Ti2Ni2Rh in P4/mbm by r²SCAN → bulk elastic modulus 196 GPa
Hg2OI in C2/c by r2SCAN+rVV10 → bulk elastic modulus 43 GPa
Nb6GaC4 in Cmcm by r²SCAN → bulk elastic modulus 239 GPa
Mg4Pt2InAl in P-6m2 by SevenNet-0 (machine-learned potential) → bulk elastic modulus 95 GPa
La2Ni4GeP3 in P4mm by r²SCAN → bulk elastic modulus 107 GPa
NaCuHgHfSSe3 in P1 by SevenNet-0 (machine-learned potential) → bulk elastic modulus 37 GPa
CsK2InCl6 in R3 by PET-MAD-S 1.6+D3(BJ) (machine-learned potential) → bulk elastic modulus 17 GPa
Y3AgAu in Cmcm by r²SCAN → bulk elastic modulus 68 GPa
CaMoO4 in I41/a, at 16 GPa by r²SCAN → bulk elastic modulus 156 GPa; vs lab value: CaMoO4 (powellite (scheelite type), I41/a): bulk modulus 81.5 GPa (K' fixed at 4, high-pressure X-ray diffraction)
RaPb2P2 in R-3m by r2SCAN+rVV10 → bulk elastic modulus 37 GPa
CaIrO3 in Cmcm by r²SCAN → bulk elastic modulus 180 GPa; vs lab value: bulk modulus 181 GPa (single crystal, single-crystal compression to 8 GPa)
gillespite I (BaFeSi4O10) by r2SCANh, Reuss's bound, as under hydrostatic pressure → bulk elastic modulus 85 GPa; vs lab value: bulk modulus 62 GPa (gillespite I (tetragonal), single crystal, isothermal, static compression)
BaNiSc2S4 in Cmcm by r²SCAN → bulk elastic modulus 82 GPa
La2RuPt3Ge4 in P-4m2 by r²SCAN → bulk elastic modulus 143 GPa
CuRhF5 in C2/c by r2SCAN+rVV10 → bulk elastic modulus 36 GPa
LiCd7 in Fm-3m by r²SCAN → bulk elastic modulus 48 GPa